[r²SCAN+U] NiTeO2 (P1): Neel temperature = 63 K, mean field temperature = 98 K, Curie Weiss temperature = -99 K, magnon bandwidth = 36 meV, fastest magnon speed = 9.8 km/s, slowest magnon speed = 5.7 km/s
[r²SCAN+rVV10] RuCuTlCl6 (P2_1): energy of formation = -0.89 eV per atom
[r²SCAN] MoCrB (P4/nbm), periodic 2/2 multilayer: density = 8.193 g/cm³, mean distance to the nearest neighbour = 2.187 Å, lattice constant a = 5.327 Å, lattice constant c = 9.071 Å, mean distance from Mo to its 15 nearest neighbours = 2.700 Å, mean distance from Cr to its 15 nearest neighbours = 2.585 Å
[r²SCAN+D3(BJ)] mercurous azide (P2_1/c), 0.5 GPa: hole mass (harmonic mean over directions) = 0.732 m_e
[MACE-MPA-0+D3(BJ) (machine-learned potential)] C11H15AgCl2N2O2 (P1): volume = 10.6 Å³ per atom
[r²SCAN] Ni15Mn4Hf (P4/mmm): plasma frequency = 3.74 eV, rms Fermi velocity = 3.94 ×10⁵ m/s, resistivity times mean free path = 16.3 ×10⁻¹⁶ Ω m², lowest plasma frequency = 3.01 eV, highest plasma frequency = 4.06 eV, resistivity times mean free path along best axis = 13.8 ×10⁻¹⁶ Ω m²
[PBEsol] InZnAu14 (P4/mmm): density of states within about 0.4 eV of the Fermi level = 0.316 states/eV per atom
[r²SCAN+rVV10] face-centered cubic Ag(111) on tetragonal SrO2(001) (remark: this method failed a lab check: work of separation): work of separation = 0.872 J/m²
[r²SCAN+rVV10] non-crystalline B11.3Ge8.1Zr8.1Si7.7O64.8 (remark: a learned potential made the glass): harmonic heat capacity (500 K) = 0.742 J/(g K), harmonic heat capacity (600 K) = 0.785 J/(g K)
[PET-OMAD-S (machine-learned potential)] Mg3YCu4 (P4/mmm): lowest optical phonon at the zone centre (negative if imaginary) = 12.39 cm⁻¹
[r²SCAN+rVV10 shifted to the HSE06 gap] chromium thiophosphate (C2/m): calculated onset above band gap = 0.13 eV, onset of direct absorption at 10 per μm = 2.17 eV, direct absorption at 589 nm = 8.5 per μm, efficiency of an ideal solar cell 0.5 μm thick by direct absorption = 20.2 %
[r²SCAN+rVV10] C20H12Ag2O4 (C2/c): bulk over shear modulus = 1.84, longitudinal sound speed = 3.74 km/s, transverse sound speed = 2.10 km/s, mean sound speed = 2.34 km/s, Debye temperature = 320 K, minimum lattice thermal conductivity = 0.94 W/(m K)
[r²SCAN] MgGa2TeSe3 (P1) (remark: signs depend on the cell's orientation): second-harmonic coefficient (d22) = -3.17 pm/V, second-harmonic coefficient (d12) = -2.18 pm/V, second-harmonic coefficient (d33) = 1.28 pm/V, second-harmonic coefficient (d16) = -1.22 pm/V
[r²SCAN] Sn3Ga3Nb10 (Fmm2): volume = 18.0 Å³ per atom
[r²SCAN+rVV10] hexagonal Ru(10-10) on half-Heusler HoNiSb(110): shortest distance across = 2.28 Å, interface dipole = 1.15 eV
[r²SCAN+rVV10] Be2PH (P2_1/c): volume = 10.5 Å³ per atom
[SCAN] AgHgAl2O4 (P-6m2): density of states within about 0.2 eV of the Fermi level = 0.385 states/eV per atom
[r²SCAN] iron digermanide (Fm-3m): net moment = 0.00 μB per atom
[r²SCAN] Cu17NiP9 (I-4m2): bulk modulus = 134 GPa
[HSE06 + spin-orbit coupling] triclinic Bi2Rh: undoped Seebeck coefficient with scattering by density of states (300 K) = -8 μV/K, undoped Seebeck coefficient with scattering by density of states (600 K) = -8 μV/K, undoped Seebeck coefficient with scattering by density of states (900 K) = -6 μV/K
[r²SCAN] BeTi (Pm-3m): nearest neighbours (Ti–Be) = 2.54 Å
[LDA] SnCu2Tl2S4 (Ibam): volume = 21.0 Å³ per atom [experimental value: volume = 22.58 Å³/atom (175 K, diffraction)]
[r²SCAN+U] WPO4F (C2/c): elastic constant (C46) = 7.3 GPa
[r²SCAN] TiMg7H16 (Fm-3m) (remark: metallic, and in good metals electrons carry most of the heat): bulk over shear modulus = 1.98, longitudinal sound speed = 7.77 km/s, transverse sound speed = 4.27 km/s, mean sound speed = 4.76 km/s, Debye temperature = 693 K, minimum lattice thermal conductivity = 2.2 W/(m K)
[r²SCAN + spin-orbit coupling] MnRh2Ir5 (I4/mmm): orbital moments (spins along c, Mn) = 0.077 μB, orbital moments (spins along a, Mn) = 0.095 μB
[r²SCAN+rVV10] cubic GaAs(110)/tetragonal AlInAs2(112) [zincblende (110)] heterointerface, fit 2 (remark: not checked against measurements): valence offset (film less substrate) = 0.14 eV, conduction offset (film less substrate) = -0.07 eV
[r²SCAN+rVV10] AuAsSe (Cm): exfoliation energy = 28.6 meV/Å², exfoliation energy = 164 meV/atom, layer step in vacuum level = 0.11 eV
[r²SCAN + spin-orbit coupling] Zn2OSe (I-42d): valence spin splitting = 28 meV, valence spin splitting coefficient α = 0.11 eV Å, conduction spin splitting = 0.00 meV
[r²SCAN] SnRh3B (Pm-3m): volume = 13.9 Å³ per atom
[r²SCAN+D3(BJ)] hafnium disulfide (P6_3mc): volume = 22.6 Å³ per atom
[r²SCAN] Nowotny–Juza MgLiAs: calculated band gap = 1.77 eV
[WC] ordered Ge0.25Si0.75 (R3m), (0001) in-plane biaxial strain of +0.8%: calculated smallest direct gap = 0.894 eV